Computed values

compound & space group & system & functional & remark & result & observed \\
\hline
triclinic Ca$_3$Mg$_3$Te$_2$O$_{12}$ & P1 & - & a hybrid's calculation of manganese's light (HSE06 ΔSCF on r²SCAN+U's structure, scaled to measurement) & - & emission energy E$_{em}$ of Mn²⁺ 2.09 eV & - \\
anti-Th3P4-type Gd$_4$Sb$_3$ & - & - & r²SCAN+rVV10 & - & net magnetic moment μ 4.43 μ_B/atom & - \\
trigonal SrCd$_2$As$_2$ (strontium cadmium arsenide) & P$\bar{3}$m1 & - & r²SCAN+rVV10 & - & vibrational free energy F$_{vib}$ at T = 50 K 21 meV/atom; vibrational free energy F$_{vib}$ at T = 100 K 15 meV/atom; vibrational free energy F$_{vib}$ at T = 200 K -11 meV/atom; vibrational free energy F$_{vib}$ at T = 298 K -48 meV/atom; vibrational free energy F$_{vib}$ at T = 600 K -207 meV/atom; vibrational free energy F$_{vib}$ at T = 1000 K -478 meV/atom & - \\
cubic PuRu$_3$C (plutonium ruthenium carbide) & Pm$\bar{3}$m & - & HSE & - & theoretical E$_{gap}$ 0.00 eV & - \\
orthorhombic Ti-V-Mo compound TiV$_2$Mo & Immm & - & PET-OMat-S (machine-learned potential) & - & VRH shear modulus G 39.55 GPa; Young's modulus (Voigt–Reuss–Hill average) 109.6 GPa; isotropic Poisson ratio (VRH) 0.386; isotropic aggregate V$_P$ 5.567 km/s; isotropic aggregate V$_S$ 2.400 km/s; Debye characteristic temperature from elastic data 328.4 K & - \\
orthorhombic SrAgSb$_2$ (strontium silver antimonide) & Pnma & - & r²SCAN+rVV10 & - & E$_f$ -0.59 eV per atom & - \\
trigonal CeY$_2$N$_3$ (cerium yttrium nitride) & P$\bar{3}$m1 & - & r²SCAN & - & ω$_p$ 2.51 eV; root mean square (RMS) electron velocity on the Fermi surface 3.46 ×10⁵ m/s; product of resistivity and mean free path 33.8 ×10⁻¹⁶ Ω m²; minimum plasma energy ħω_p 2.41 eV; maximum plasma frequency 2.56 eV; ρλ along the most favorable axis 30.6 ×10⁻¹⁶ Ω m² & - \\
LiYF4 & I41/a & - & HSE & - & theoretical E$_{gap}$ 10.29 eV & band gap = 10.0 eV (scheelite) \\
Cd2Zn3S3Se2 & Cm & neutral S vacancy (next to 4 Zn), 30-atom cell & HSE & - & theoretical largest energy gap near the Fermi level 1.837 eV; theoretical ε(lowest unoccupied) − ε(highest occupied) 1.837 eV & - \\
rhombohedral BaPtF$_6$ (barium platinum fluoride) & R$\bar{3}$ & - & r²SCAN shifted to the HSE06 gap & - & n(E ⊥ c) at 589 nm 1.67; refractive index n in the crystallographic c direction at λ = 589 nm 1.73 & - \\
Ru2TcGa & Fm-3m & - & r²SCAN & - & mean atomic volume 14.1 Å^3/atom & - \\
θ-Al$_2$O$_3$ & - & Hf-for-Al substitution & r²SCAN & - & charge-state transition level (0/1+) referenced to the VBM 4.76 eV; charge-state transition level (1-/0) referenced to the VBM 5.04 eV & - \\
CsSbSe3 & Immm & - & r²SCAN+rVV10 & - & E$_f$ -0.60 eV per atom & - \\
Pnma SnSe(100) on I4/mcm TlInTe2(100) & - & - & r²SCAN+rVV10 & - & work of separation (WoS) 0.22 J/m^2; d$_{min}$ (film–substrate) 3.51 Å; interface dipole Δ -0.03 eV & - \\
triclinic C$_{32}$H$_{26}$N$_2$O$_2$S$_4$ & P$\bar{1}$ & - & r²SCAN+rVV10 shifted to the HSE06 gap & - & refractive index at 589 nm in a direction 29° from the b axis 1.53; RI at 589 nm (vibration direction 30° from a) 2.24; refractive index at 589 nm at 19° to the c axis 4.14 & - \\
La3Ag2In4 & C2/m & - & r²SCAN & - & ⟨V$_{Bader}$⟩(La) 24.9 Å³; ⟨V$_{Bader}$⟩(Ag) 27.0 Å³; ⟨V$_{Bader}$⟩(In) 29.0 Å³ & - \\
rhombohedral Ag$_2$CdGeCl$_6$ & R3 & - & HSE & - & theoretical E$_{gap}$ 3.64 eV & - \\
Ti3Ru2Pd & P4/mmm & - & r²SCAN & - & occupation n_3d per Ti atom 2.8; barycentre of the filled part of the Ti 3d band referenced to the Fermi energy -2.70 eV; occupation n_4d per Ru atom 7.4; barycentre of the filled part of the Ru 4d band referenced to the Fermi energy -3.22 eV; occupation n_4d per Pd atom 9.2; barycentre of the filled part of the Pd 4d band referenced to the Fermi energy -4.14 eV & - \\
La15Mg4Al & P4/mmm & - & r²SCAN & - & imaginary part of the interband dielectric function at 0.5 eV 105; imaginary part of the interband dielectric function at 0.75 eV 74; imaginary part of the interband dielectric function at 1 eV 54; imaginary part of the interband dielectric function at 1.25 eV 40; imaginary part of the interband dielectric function at 1.5 eV 34; imaginary part of the interband dielectric function at 2 eV 24 & - \\
trigonal Ti$_7$Te$_8$ (titanium telluride) & P3m1 & - & r²SCAN+rVV10 & - & crystal density 6.48 g/cm^3; decomposition energy (negative if stable) 14 meV/atom; crystal binding energy relative to isolated atoms 4.47 eV per atom; density of states at the Fermi energy 0.50 per eV per atom & - \\
MgNiMn3O8 & R-3m & at 300 K & r²SCAN+U & - & lattice thermal conductivity κ$_L$ in the a direction 23 W/m-K; phonon thermal conductivity along b 23 W/m-K; lattice thermal conductivity along the c axis 10 W/m-K & - \\
CuHg2BSe4 & I-4 & - & r²SCAN+rVV10 & - & B$_0$ 71 GPa & - \\
hexagonal TiAs (titanium arsenide) & P$\bar{6}$m2 & ε$_{biax}$ = -2% in the (0001) plane & GGA-PBEsol & - & electronic density of states near the Fermi level (within about 0.2 eV) 0.809 states/eV per atom; mean magnitude of the group velocity on the Fermi surface 2.593 10⁵ m/s; spin polarization P close to the Fermi level -23.95 %; largest on-site spin moment 0.488 μB; E(ε) − E(0) 7.142 meV/atom; mean in-plane stress σ$_∥$ (positive = tensile) -3.296 GPa & - \\
rocksalt TbSb & - & mobile electrons & r²SCAN with spin–orbit coupling & The undoped crystal's own electrons and holes change the coefficient by 10 μV/K or more up to 10²⁰ per cm³ at 300 K, up to 10²¹ at 600 K and up to 10²¹ at 900 K, and the second set's often at heavier doping and lower temperature too. Those values hang on the overlap, and on giving electrons and holes the same relaxation time. r2SCAN can close a real gap. In the DFT code and without spin-orbit coupling, HSE06 gives these bands no gap & thermopower at 600 K for a doping level of 1e+18 cm⁻³ -13 μV K⁻¹; thermopower at 600 K for a doping level of 1e+19 cm⁻³ -13 μV K⁻¹; thermopower at 600 K for a doping level of 1e+20 cm⁻³ -14 μV K⁻¹; thermopower at 600 K for a doping level of 1e+21 cm⁻³ -19 μV K⁻¹ & - \\
tetragonal C$_{12}$H$_{12}$BBrCdN$_8$ & P4/n & - & r²SCAN+rVV10 & - & occupation n_4d per Cd atom 10; normalized first moment of the occupied Cd 4d projected density of states about the VBM -6.28 eV; occupation n_2p per B atom 1.5; normalized first moment of the occupied B 2p projected density of states about the VBM -6.71 eV; occupation n_2p per C atom 2.7; normalized first moment of the occupied C 2p projected density of states about the VBM -4.83 eV & - \\
triclinic K$_2$Au$_2$SnS$_4$ (potassium gold tin sulfide) & P$\bar{1}$ & F-for-S substitution, Wyckoff position 2i (0.21, 0.5, 0.26) & r²SCAN+rVV10 with HSE06 band edges & - & ZPL (e⁻ capture at q = 0) 1.40 eV; d$_{FC}$ (electron capture, initial charge state 0) 0.85 eV; ⟨ħω⟩ (e⁻ capture, initial q = 0) 19 meV; HR factor S, lower limit (e⁻ capture, charge state 0) 45.8; classical electron capture barrier for charge state 0 0.09 eV; E$_{em}$ (radiative e⁻ capture, initial charge 0) 0.55 eV & - \\
TiPtGe (110) with a LiGa (110) overlayer & - & - & r²SCAN+rVV10 & - & d$_{min}$ (film–substrate) 2.53 Å; interface dipole Δ -0.217 eV & - \\
orthorhombic CsNa$_3$I$_4$ (cesium sodium iodide) & Cmmm & - & r²SCAN+rVV10 & - & average electron effective mass 0.33 m_e & - \\
monoclinic Ga$_4$Al$_2$AsSb$_5$ & C2 & ε$_{biax}$ = +1% in the (001) plane & HSE & - & mean atomic volume 28.3 Å^3/atom & - \\
rhombohedral Ca$_2$CuO$_2$I & R$\bar{3}$m & - & r²SCAN shifted to the HSE06 gap with spin–orbit coupling & - & n$_∞$ 2.01; electronic dielectric constant 4.05; real refractive index (589 nm) 2.09; static electronic birefringence 0.046; birefringence (λ = 589 nm) 0.070; reciprocal dispersive power 17 & - \\
1:2 ordered perovskite Ba$_3$MgTa$_2$O$_9$ & - & mobile electrons & HSE06 with spin–orbit coupling & - & thermopower at 600 K for a doping level of 1e+18 cm⁻³ -605 μV K⁻¹; thermopower at 600 K for a doping level of 1e+19 cm⁻³ -409 μV K⁻¹; thermopower at 600 K for a doping level of 1e+20 cm⁻³ -235 μV K⁻¹; thermopower at 600 K for a doping level of 1e+21 cm⁻³ -119 μV K⁻¹ & - \\
monoclinic Ca$_2$Pt$_2$In$_3$Ge (calcium platinum indium germanide) & Cm & - & r²SCAN & - & density of states at the Fermi energy including spin-orbit interaction 0.34 per eV per atom & - \\